Calculated properties

Compound & Symmetry & Case & lab value & Functional & Result \\
\hline
barium zirconium oxide (BaZrO₃) & I4/mcm & biaxially strained by -3% in the (001) plane & unstrained BaZrO3 (Pm-3m): electronic permittivity = 4 & GGA-PBEsol & lowest optical phonon at the zone centre (negative if imaginary) 112.7 cm⁻¹; mean electronic relative permittivity 4.978; long-wavelength refractive index (mean over directions) 2.231; birefringence (extraordinary less ordinary index) 0.012 \\
kesterite-type copper zinc tin selenide & - & biaxially strained by -2% in the (001) plane & unstrained Cu2ZnSnSe4 (I-4): thermal conductivity = 3.2 W/(m K), thermal conductivity = 3.3 W/(m K) (300 K) & r²SCAN & lowest optical phonon at the zone centre (negative if imaginary) 60.62 cm⁻¹; mean lattice thermal conductivity at 300 K 7.873 W/(m K); lattice thermal conductivity across the c axis at 300 K 7.785 W/(m K); lattice thermal conductivity along the c axis at 300 K 8.050 W/(m K); mean lattice thermal conductivity at 300 K with a single isotope of each element 7.963 W/(m K) \\
Cd₂SnZn₂Te₅ & Imm2 & - & - & MACE-MPA-0 (machine-learned potential) & lowest optical phonon at the zone centre (negative if imaginary) 14.92 cm⁻¹ \\
TiNb₂Si₂ & P4/mbm & - & - & PET-MAD-S 1.6 (machine-learned potential) & lowest optical phonon at the zone centre (negative if imaginary) 156.2 cm⁻¹ \\
BaFeRhP2 & I-4m2 & +1% uniaxial strain along [001] & - & r²SCAN & lowest optical phonon at the zone centre (negative if imaginary) 83.81 cm⁻¹ \\
InGaPSb & P3m1 & [0001]–[11̄00] shear strain: +4.5% & - & r²SCAN & lowest optical phonon at the zone centre (negative if imaginary) 47.01 cm⁻¹ \\
InGa₅As₆ & P3m1 & same cell size and shape as InGa₅P₆ & - & GGA-PBEsol & lowest optical phonon at the zone centre (negative if imaginary) 20.46 cm⁻¹ \\
B19 VPt & Pmma & +0.8% uniaxial strain along [010] & - & GGA-PBEsol & lowest optical phonon at the zone centre (negative if imaginary) 93.96 cm⁻¹ \\